compound & space group & system & experiment & functional & remark & result \\
\hline
MgAl$_2$O$_4$ spinel & - & lithium-on-magnesium substitution ($\mathrm{Li_{Mg}}$), in the growth regime where the defect forms most readily & - & r2SCAN with HSE06 band edges & further charges may be stable & formation energy with Fermi level at valence band top (charge 0) 1.69 eV; formation energy with Fermi level at valence band top (charge -1) 3.56 eV \\
Cs$_2$AcNp$_2$O$_7$ & P2$_1$, no. 4 & - & - & r2SCAN+U & - & electrons per atom (filled shells, Np 6d) 1.5; band centre from the valence band top (filled shells, Np 6d) -3.94 eV; electrons per atom (filled shells, Np 5f) 3.7; band centre from the valence band top (filled shells, Np 5f) -1.44 eV; electrons per atom (filled shells, O 2p) 4.7; band centre from the valence band top (filled shells, O 2p) -3.10 eV \\
rocksalt ScN & - & - & - & HSE06 with spin–orbit coupling & - & undoped carriers of each sign (600 K) 8.1e+15 per cm³; undoped carriers of each sign (900 K) 2.9e+17 per cm³ \\
ScCr$_2$S$_4$ & Imma, no. 74 & - & - & HSE06 & - & computed band gap 0.00 eV \\
Co2MnGa & P4/mmm & started as P4/mmm (form 1) & - & r2SCAN & - & lattice constant a 2.882 Å; lattice constant c 5.643 Å; density 8.592 g/cm³; mean distance to the nearest neighbour 2.476 Å; shortest distance from Co to another atom 2.474 Å \\
orthorhombic NaTaO3 & Pnma & - & formation enthalpy -1378 kJ/mol (orthorhombic perovskite, powder, 298 K, oxide melt solution calorimetry with thermochemical cycle) & HSE06 & - & formation energy -2.74 eV per atom \\
Sc$_2$Ir$_5$InB$_2$ & P4/mbm, no. 127 & - & - & r2SCAN & metallic, and in good metals electrons carry most of the heat & bulk over shear modulus 2.20; longitudinal sound speed 5.16 km/s; transverse sound speed 2.75 km/s; mean sound speed 3.07 km/s; Debye temperature 379 K; minimum lattice thermal conductivity 1.0 W/(m K) \\
YRuAsO & P4/nmm, no. 129 & - & - & r2SCAN & - & absorption of a small sphere in water (400 to 700 nm) 13 μm²/μm³; absorption of a small sphere in water (700 to 1350 nm) 3.7 μm²/μm³ \\
Ni & Fm-3m & - & - & PBEsol & - & formation energy 0.00 eV per atom \\
Gd$_2$Co$_3$Ga$_9$ & Cmcm, no. 63 & - & - & r2SCAN & - & electrons per atom (filled shells, Ga 4s) 1.0; band centre from the Fermi level (filled shells, Ga 4s) -6.58 eV; electrons per atom (filled shells, Ga 4p) 2.1; band centre from the Fermi level (filled shells, Ga 4p) -3.65 eV \\
Ba$_2$InTaO$_6$ & Fm-3m, no. 225 & nitrogen-on-oxygen substitution ($\mathrm{N_{O}}$) & - & r2SCAN with HSE06 band edges & - & transition level above valence band (+3/+2) 0.70 eV; transition level below conduction band (+3/+2) 5.18 eV; transition level above valence band (+2/+1) 1.29 eV; transition level below conduction band (+2/+1) 4.59 eV; transition level above valence band (+1/0) 1.46 eV; transition level below conduction band (+1/0) 4.42 eV \\
Al$_2$Sn(BO$_3$)$_2$F$_2$ & I4$_1$/amd, no. 141 & - & - & r2SCAN & - & shear modulus 43.5 GPa; Young's modulus 109 GPa; Poisson ratio 0.25; density 3.01 g/cm³; hydrostatic bulk modulus 68.0 GPa; universal anisotropy index 0.96 \\
(100) A15 Cr surface & - & top layer half a plane of Cr, then 3 Cr & Cr (bcc, Im-3m): mean surface energy 2.2 J/m² & r2SCAN & - & surface energy 3.72 J/m² \\
Y$_2$Ge$_2$O$_7$ & C2/m, no. 12 & - & - & HSE06 & - & computed least direct gap 5.90 eV \\
ordered ZnS$_{0.4}$Se$_{0.2}$Te$_{0.4}$ & I-4m2, no. 119 & - & - & PBEsol & - & elastic Debye temperature 270.9 K \\
ordered Ba$_{0.25}$Ca$_{0.75}$Au & P4/mmm, no. 123 & - & - & r2SCAN & - & interband ε2 (0.5 eV) 49; interband ε2 (0.75 eV) 24; interband ε2 (1 eV) 10; interband ε2 (1.25 eV) 6.7; interband ε2 (1.5 eV) 5.2; interband ε2 (2 eV) 4.5 \\